{"compound": "yttrium silicide Y3Si2", "space_group": "P4/mbm", "method": "BEEF-vdW", "electronic density of states near the Fermi level (within about 0.2 eV) [states/eV per atom]": 0.843}
{"compound": "Sr2NiCuSb2", "space_group": "P-6m2", "method": "WC", "electronic density of states near the Fermi level (within about 0.2 eV) [states/eV per atom]": 0.558}
{"compound": "Nb-Ta compound Nb3Ta5", "space_group": "P4/mmm", "system": "keeping the V3Ta5 lattice", "method": "WC", "electronic density of states near the Fermi level (within about 0.2 eV) [states/eV per atom]": 1.275}
{"compound": "Zr2Ti2CoIrSi4", "space_group": "C222", "method": "LDA", "electronic density of states near the Fermi level (within about 0.2 eV) [states/eV per atom]": 0.886, "degree of spin polarisation around E_F [%]": 1.53, "maximum local spin moment [μ_B]": 0.253}
{"compound": "Hf1 Pt1 Se2 Te2", "space_group": "Pm", "method": "rVV10", "electronic density of states near the Fermi level (within about 0.2 eV) [states/eV per atom]": 0.217, "polycrystalline shear modulus in the Voigt-Reuss-Hill approximation [GPa]": 14.98, "E_Hill [GPa]": 38.97, "ν_VRH": 0.301}
{"compound": "VNi6Bi", "space_group": "P4/mmm", "system": "-3% biaxial strain in the (001) plane", "method": "rSCAN", "electronic density of states near the Fermi level (within about 0.2 eV) [states/eV per atom]": 0.716}
{"compound": "ZrTe2", "space_group": "R-3m", "system": "at 1.5 GPa", "method": "rVV10", "electronic density of states near the Fermi level (within about 0.2 eV) [states/eV per atom]": 0.319, "average band velocity magnitude at E_F [10⁵ m/s]": 5.012}
{"compound": "cadmium chromium vanadium oxide CdCr2VO6", "space_group": "R3", "method": "r2SCAN", "remark": "doubtful: the run may have ended in a false, metastable or unconverged electronic or spin state", "electronic density of states near the Fermi level (within about 0.2 eV) [states/eV per atom]": 0.427, "degree of spin polarisation around E_F [%]": 100}
{"compound": "V-Ru-Ir-Ga compound VRuIrGa", "space_group": "F-43m", "method": "PBEsol", "electronic density of states near the Fermi level (within about 0.2 eV) [states/eV per atom]": 0.997, "average band velocity magnitude at E_F [10⁵ m/s]": 1.601, "degree of spin polarisation around E_F [%]": 77.04, "polycrystalline shear modulus in the Voigt-Reuss-Hill approximation [GPa]": 77.69, "E_Hill [GPa]": 212.2, "elastic stiffness constant C11 [GPa]": 323.4}
{"compound": "L12 trinickel aluminide", "method": "vdW-DF2", "electronic density of states near the Fermi level (within about 0.2 eV) [states/eV per atom]": 0.955, "average band velocity magnitude at E_F [10⁵ m/s]": 2.311, "degree of spin polarisation around E_F [%]": -44.63, "maximum local spin moment [μ_B]": 0.245, "experiment": "ordered moment 0.075 μB (cubic Cu3Au type (L1_2), for Ni, magnetisation)"}
{"compound": "silver indium sulfide", "space_group": "R-3m", "system": "at a pressure of 16 GPa", "method": "optB88-vdW", "electronic density of states near the Fermi level (within about 0.2 eV) [states/eV per atom]": 0.138}
{"compound": "Ge1 Hf4 Si3", "space_group": "Pm", "system": "keeping the Pt4Si3Ge lattice", "method": "r2SCAN", "electronic density of states near the Fermi level (within about 0.2 eV) [states/eV per atom]": 0.254}
{"compound": "uranium cobalt germanide UCo2Ge2", "space_group": "I4/mmm", "system": "(001) plane strained biaxially by +0.8%", "method": "HSE06", "electronic density of states near the Fermi level (within about 0.2 eV) [states/eV per atom]": 0.488, "degree of spin polarisation around E_F [%]": -36.33, "maximum local spin moment [μ_B]": 2.083}
{"compound": "Cs-Cd-Bi compound CsCd4Bi3", "space_group": "P4/mmm", "method": "LDA", "remark": "doubtful: it relaxed to a cell whose proportions differ from the given one's by over 8%", "electronic density of states near the Fermi level (within about 0.2 eV) [states/eV per atom]": 0.215}
{"compound": "Ir-Ni-Cu compound Ir3NiCu2", "space_group": "P4mm", "method": "TPSS", "electronic density of states near the Fermi level (within about 0.2 eV) [states/eV per atom]": 0.960}
{"compound": "Ba-Ag-Zn-Sn compound BaAg2ZnSn", "space_group": "Imm2", "method": "HSE06", "electronic density of states near the Fermi level (within about 0.2 eV) [states/eV per atom]": 0.296}